When matlockite-type BaClF (P4/nmm) is calculated with vdW-DF-cx, the lattice constant a is 4.354 Å and the lattice constant c is 7.193 Å. As measured, it has a = 4.394, c = 7.225 Å (diffraction).
When Al3NP2 (Imm2) is calculated with DFT-r2SCAN, the lattice constant a is 3.591 Å, the lattice constant b is 10.91 Å, the lattice constant c is 5.042 Å, the density is 2.638 g/cm³ and the mean distance to the nearest neighbour is 2.065 Å.
When PtHf2ZrS8 (P3m1, no. 156) is calculated with r²SCAN+rVV10, the lattice constant a is 3.613 Å, the lattice constant c is 22.81 Å, the density is 5.795 g/cm³ and the mean distance to the nearest neighbour is 2.507 Å.
When WIrCo2 (Cmcm) (-1.6% biaxial strain in the (010) plane) is calculated with DFT-PBEsol, the lattice constant a is 5.207 Å, the lattice constant b is 9.054 Å, the lattice constant c is 4.084 Å, the density is 17.04 g/cm³, the mean distance to the nearest neighbour is 2.512 Å and the shortest distance from W to its first shell of neighbours is 2.526 Å.
We ran DFT-HSE06 on SnBePAs (I212121, no. 24) and found that its lattice constant a is 5.494 Å, its lattice constant b is 5.496 Å, its lattice constant c is 11.06 Å, its density is 4.647 g/cm³, its mean distance to the nearest neighbour is 2.299 Å and its mean distance from Sn to its 4 nearest neighbours is 2.560 Å.
We ran DFT-r2SCAN on a titanium atom occupying a niobium lattice site in Pd6NbMg (P4/mmm, no. 123) (1 out of 4) and found that its lattice constant a is 3.938 Å, its lattice constant c is 7.820 Å, its mean distance from the doped site to its 12 nearest neighbours is 2.751 Å and its change in volume per atom is -0.394 %.
When Hg3AsS4Cl (P63mc, no. 186) is calculated with r²SCAN+rVV10, the lattice constant a is 7.485 Å and the lattice constant c is 8.941 Å. When Hg3AsS4Cl (P63mc) is measured, a = 7.451, c = 9.003 Å (hexagonal).
We ran rVV10 on rock-salt rubidium bromide and found that its lattice constant a is 6.861 Å. In experiments on it, a = 6.86 Å.
We ran DFT-r2SCAN on AlB2N3 (P3m1) and found that its lattice constant a is 2.751 Å, its lattice constant c is 6.761 Å, its density is 3.397 g/cm³ and its mean distance to the nearest neighbour is 1.591 Å.
When Ni3Co2Fe2 (Cmmm, no. 65) is calculated with DFT-r2SCAN, the lattice constant a is 3.786 Å, the lattice constant b is 16.78 Å, the lattice constant c is 2.433 Å, the density is 8.717 g/cm³ and the mean distance to the nearest neighbour is 2.358 Å.
When Cd substituting for Sb in Sr2SbSnP (P-1) (1 in 6) is calculated with DFT-HSE06, the lattice constant a is 4.497 Å, the lattice constant b is 7.128 Å, the lattice constant c is 11.08 Å, the mean distance from the doped site to its 2 nearest neighbours is 2.843 Å and the change in volume per atom is 0.624 %.
When ZrOHI (R-3m, no. 166) is calculated with r²SCAN+D3(BJ), the lattice constant a is 3.642 Å, the lattice constant c is 33.22 Å, the density is 6.139 g/cm³, the mean distance to the nearest neighbour is 2.321 Å, the shortest distance from H to its first shell of neighbours is 2.117 Å and the longest distance from H to its first shell of neighbours is 2.330 Å.
We ran B3LYP on SeCl4 (C2/c) (remark: it relaxed far from the starting structure) and found that its lattice constant a is 24.716 Å, its lattice constant b is 14.501 Å, its lattice constant c is 23.695 Å and its cell angle β is 119.02 degrees.
We ran optB88-vdW on B2 cesium iodide and found that its lattice constant a is 4.547 Å. In experiments on CsI (Pm-3m), a = 4.567 Å (293 K, X-ray powder diffraction).
We ran DFT-r2SCAN on Sn2Be2P3As (C2, no. 5) (biaxial ε∥ = +1.2%, (001) plane) and found that its lattice constant a is 12.39 Å, its lattice constant b is 5.524 Å, its lattice constant c is 5.428 Å, its density is 4.229 g/cm³, its mean distance to the nearest neighbour is 2.298 Å and its shortest distance from As to its first shell of neighbours is 2.286 Å.
When Au substituting for Ni (site 2 of 5) in TiNi12Sb3 (P4/mmm) (4.17% Au) is calculated with DFT-r2SCAN, the lattice constant a is 3.733 Å, the lattice constant c is 14.44 Å, the mean distance from the doped site to its 12 nearest neighbours is 2.677 Å and the change in volume per atom is 2.457 %.